HSE06 run on monoclinic Cs3NbBr7 (space group Cm, no. 8) finished: calculated band gap = 1.6 eV
HSE06 run on LuAsSe (space group Pnma) finished: calculated band gap = 0.0 eV
GW (G₀W₀@HSE06) run on orthorhombic Y3BiO7 (space group Cmcm, no. 63) finished: calculated band gap = 3.7 eV
LC-ωPBE+SOC run on trigonal AgC2N3 (space group P3_121, no. 152), [1-100] axis strained uniaxially by +2% finished: calculated band gap = 9.6 eV
GW (G₀W₀@PBEsol) run on monoclinic Ge2H12B2N2 (space group P2_1/c, no. 14) finished: calculated band gap = 6.2 eV
HSE06 run on monoclinic ordered Si0.5Sn0.5O2 (space group P2_1/c, no. 14) finished: calculated band gap = 4.1 eV
r2SCAN+U run on rhombohedral Cs4CdNi3F12 (space group R-3m, no. 166) finished: calculated band gap = 4.9 eV
r2SCAN run on orthorhombic USb2 (space group Pnma, no. 62) finished: calculated band gap = 0.0 eV [expt.: USb2 (P4/nmm): band gap = 0 eV (a metal, no gap)]
r2SCAN run on orthorhombic Cd2Sn2SSe2Te (space group Pmm2, no. 25) finished: calculated band gap = 0.0 eV
HSE06 run on Cs3MgSn2Cl9 (space group P-3m1) finished: calculated band gap = 3.1 eV
WC run on pyrite LiO2 finished: calculated band gap = 0.0 eV
r2SCAN run on rhombohedral Sb(TeO3)I (space group R32, no. 155) finished: calculated band gap = 2.5 eV
PBEsol+D3(BJ) run on monoclinic C8H4N2S2 (space group P2_1/c, no. 14) finished: calculated band gap = 2.9 eV
HSE06 run on triclinic C15H9BrCrO3 (space group P-1, no. 2) finished: calculated band gap = 3.7 eV
DD-r2SCANH run on monoclinic Ca2Sn3O8 (space group C2/m, no. 12), [010] axis strained uniaxially by +1% finished: calculated band gap = 5.7 eV
r2SCAN run on monoclinic Pu4Sb2AsN2 (space group C2/m, no. 12) finished: calculated band gap = 0.0 eV